Calculated properties

RPBE run on LaCu2 (P6/mmm, #191) finished: a = 4.395 Å, unit cell dimension c = 3.905 Å; vs expt.: a = 4.345, c = 3.819 Å (diffraction)
r2SCAN run on V6FeIr (Amm2, #38) finished: mean V Bader volume = 11.2 Å^3, mean Fe Bader volume = 14.8 Å^3, mean Ir Bader volume = 21.7 Å^3
r²SCAN + SOC run on HgGa4P4Se (R3m, #160), p-type carriers (remark: The undoped crystal's own electrons and holes change the coefficient by 10 μV/K or more up to 10¹⁸ per cm³ at 900 K, and the second set's often at heavier doping and lower temperature too. Those values hang on the gap, and on giving electrons and holes the same relaxation time. r2SCAN usually makes a gap too narrow. HSE06 gives these bands a gap of 1.53 eV) finished: Seebeck coefficient (1e+18 cm⁻³ doping, 300 K) = 441 μV K⁻¹, Seebeck coefficient (1e+19 cm⁻³ doping, 300 K) = 246 μV K⁻¹, Seebeck coefficient (1e+20 cm⁻³ doping, 300 K) = 85 μV K⁻¹, Seebeck coefficient (1e+21 cm⁻³ doping, 300 K) = 34 μV K⁻¹
r2SCAN run on CsRbGeO2S (C2/m, #12) finished: electron DOS mass mde = 0.42 m₀, conduction-band effective DOS at 300 K = 6.9e+18 per cm³, energy separation to the next conduction band = 1.23 eV, mh = 1.8 m₀, mh* (DOS) = 2.1 m₀, 300 K effective density of valence-band states NV = 7.7e+19 per cm³
r²SCAN+rVV10 run on Na2AgAsS4 (I-4, #82) finished: E_above_hull = 30 meV atom⁻¹, cohesive energy of the solid = 3.24 eV atom⁻¹, density ρ = 3.28 g cm⁻³
r²SCAN+U run on ordered W0.5Mo0.5O2H (P-1, #2) finished: calculated direct gap Eg^dir = 2.85 eV
r2SCAN run on MoZn13 (C2/m) finished: volume-normalised absorption cross-section of a small spherical particle in water over 400–700 nm = 8.8 μm²/μm³, volume-normalised absorption cross-section of a small spherical particle in water over 700–1350 nm = 3.8 μm²/μm³
r²SCAN+rVV10 run on rhombohedral Ca2PI (10-14) covered by cubic ScNiSb (110) finished: work of separation W_sep = 0.878 J/m^2, minimum interfacial distance = 2.63 Å, interface dipole Δ = 1.09 eV
PET-MAD-S 1.6 (machine-learned potential) run on Pb3GeTe12 (I4/mmm, #139) (remark: doubtful: the cell and its end members may not have kept one structure) finished: E_mix (ref. PbTe3 and GeTe3, both P4/mmm) = 2.012 meV atom⁻¹
r2SCAN run on K2NiF4-type strontium orthotitanate, neutral oxygen vacancy, site 4e at 0 0 0.16, O-rich finished: E_f = 5.51 eV
r²SCAN+rVV10 run on Sr3GaP3 (Cmce), at 300 K finished: lattice thermal conductivity along the a axis = 2.3 W/mK, lattice thermal conductivity along the b axis = 2.6 W/mK, κL,c = 2.8 W/mK
r²SCAN+rVV10 run on LuHCl (R-3m, #166) finished: N(EF) = 0.14 per eV per atom
r²SCAN+rVV10 run on orthorhombic Y3TaO7 (100) covered by post-perovskite CaPtO3 (110), fit 2 finished: work of separation W_sep = 2.31 J/m^2, minimum interfacial distance = 1.91 Å, interface dipole Δ = 1.74 eV
r2SCAN run on Cu2CdGeSe2S2 (Fmm2, #42), at 300 K finished: lattice thermal conductivity along the a axis within a single 100 nm grain = 2.0 W/mK, lattice thermal conductivity κL of an individual 100 nm crystallite along the b axis = 2.0 W/mK, c-axis lattice thermal conductivity of a single 100 nm grain = 1.4 W/mK
r2SCAN run on ScMgZr2 (P4/mmm) finished: EFG tensor eigenvalue Vzz for Sc = 0.24 ×10²¹ V/m², Sc quadrupolar asymmetry parameter ηQ = 0.00, abs(CQ) for Sc = 1.30 MHz, highest-frequency Sc NQR line = 0.279 MHz, EFG tensor eigenvalue Vzz for Mg = -0.61 ×10²¹ V/m², Mg quadrupolar asymmetry parameter ηQ = 0.00
rev-vdW-DF2 run on NTe (Cmcm), started as Cmcm (remark: doubtful: two programs disagree under rev-vdW-DF2) finished: formation energy from the elements = 0.81 eV atom⁻¹
B3LYP run on InSbGeTe4 (R3m) finished: calculated bandgap = 0.79 eV
r2SCAN run on BaMg5Ge2 (Immm, #71) finished: real relative permittivity (n² − k²) at 633 nm = 11, imaginary part of the dielectric constant at a wavelength of 633 nm = 24
rMS-RPBEl run on PdNi2Tl (P4/mmm, #123) finished: calculated bandgap = 0.00 eV
r²SCAN+D4 run on B4 zinc oxide (remark: the highest of several in any direction) finished: zone-center LO phonon frequency = 573 1/cm; vs expt.: zone-centre LO phonon = 583 cm⁻¹ (wurtzite, E1, bulk sample, Raman spectroscopy)
r²SCAN+U run on MnInGaF6 (P312, #149) finished: electron effective mass m* = 0.52 m₀
r²SCAN+rVV10 run on UOCl4 (I4/m, #87) finished: E_above_hull = 25 meV atom⁻¹, cohesive energy of the solid = 4.46 eV atom⁻¹, density ρ = 4.17 g cm⁻³, DFT+SOC formation energy = -2.149 eV atom⁻¹
r²SCAN+rVV10 run on Bi2MnHfS6 (P21/c) finished: average volume per atom = 21.8 A^3/atom
PET-OMAD-S (machine-learned potential) run on CsCl-type BeCu(110) slab, 15.1 Å film finished: surface energy σ = 1.86 J/m^2